Simulation summary

Compound, Symmetry, Case, measured, Functional, Remark, Result
ordered Mg0.5Hg0.5S, "P-4m2, #115", -, -, PBEsol, -, lattice parameter a 4.113 Å; c lattice constant 5.653 Å; density 5.018 g/cm3; mean distance to the closest neighbouring atom 2.472 Å; smallest first-neighbour distance of mercury 2.545 Å; maximum first-shell bond length around mercury 2.545 Å
rock-salt hafnium(IV) carbide, -, at 16 GPa, -, r2SCAN, -, average volume per atom 11.8 Å3/atom
Bi1 Gd1 Pd1, "F-43m, #216", -, -, PBE, -, density 10.08 g/cm3; decomposition energy ΔEd (compound minus competing phases) -122 meV atom⁻¹; atomization energy per atom 4.25 eV atom⁻¹; total density of states (TDOS) at EF 0.02 per eV per atom
Ca2 Ge1 In1 Pd4, "Pmn21, #31", -, -, r2SCAN, -, formation energy per atom -0.72 eV atom⁻¹
wurtzite AlN, P63mc, -0.75% biaxial strain in the (0001) plane, unstrained AlN (P63mc): band gap 6.0 eV (direct), GW (G0W0@PBE), -, calculated Eg^dir 5.824 eV
marcasite-type FeSe2, Pnnm, -, volume 16.61 Å³/atom (diffraction), LDA, -, average volume per atom 15.5 Å3/atom
Rh2P, Fm-3m, -, -, PBEsol, -, bulk elastic modulus 256 GPa
Be1 Pd2, "I4/mmm, #139", -, -, PET-OMAD-S (machine-learned potential), -, average volume per atom 12.1 Å3/atom
Mg2 P2 Se6, "R-3, #148", -, -, "an independent-particle absorption spectrum (r²SCAN, shifted to HSE06's gap)", -, birefringence Δn at 589 nm 0.441; refractive index at 589 nm 2.59; calculated energy of the absorption threshold above the fundamental gap 0.48 eV
ThNF, Pnma, (101) surface, -, r2SCAN, -, surface ionization potential (IP) 4.35 eV
perovskite KVF3, Pm-3m, -, volume 14.10 Å³/atom (diffraction), RPBE, not the ground state, average volume per atom 15.6 Å3/atom
CsMnBr4, C2221, -, -, r²SCAN+U, -, calculated band gap 0.66 eV
Ni2 Sc1 Sn2 Zr1, "R3m, #160", -, -, r2SCAN, -, density 7.09 g/cm3; decomposition energy ΔEd (compound minus competing phases) 9 meV atom⁻¹; atomization energy per atom 4.95 eV atom⁻¹; total density of states (TDOS) at EF 0.59 per eV per atom
As1 Na1 Zn1, "P4/nmm, #129", -0.75% biaxial strain in the (001) plane, -, HSE06@PBE, -, calculated Eg^dir 1.230 eV
B2 RuGa, -, -, a = 3.01 Å (CsCl type), PBEsol, -, density 10.61 g/cm3; mean distance to the closest neighbouring atom 2.589 Å; lattice parameter a 2.990 Å; average nearest-neighbor distance at the 8-coordinate Ga site 2.589 Å
Al1 B3 N4, "P-4m2, #115", -0.75% biaxial strain in the (100) plane, -, PBEsol on HSE06 bands+SOC, -, "orientation-averaged electron mobility at 300 K 375.2 cm² V⁻¹ s⁻¹; electron mobility (strain-plane average, 300 K) 421.8 cm² V⁻¹ s⁻¹; electron mobility μe normal to the strain plane at 300 K 282.1 cm² V⁻¹ s⁻¹; 300 K hole mobility μp, avg. over crystal directions 70.21 cm² V⁻¹ s⁻¹; average hole mobility in the strained plane at 300 K 97.79 cm² V⁻¹ s⁻¹; p-type carrier mobility at 300 K, perpendicular to the plane of applied strain 15.06 cm² V⁻¹ s⁻¹"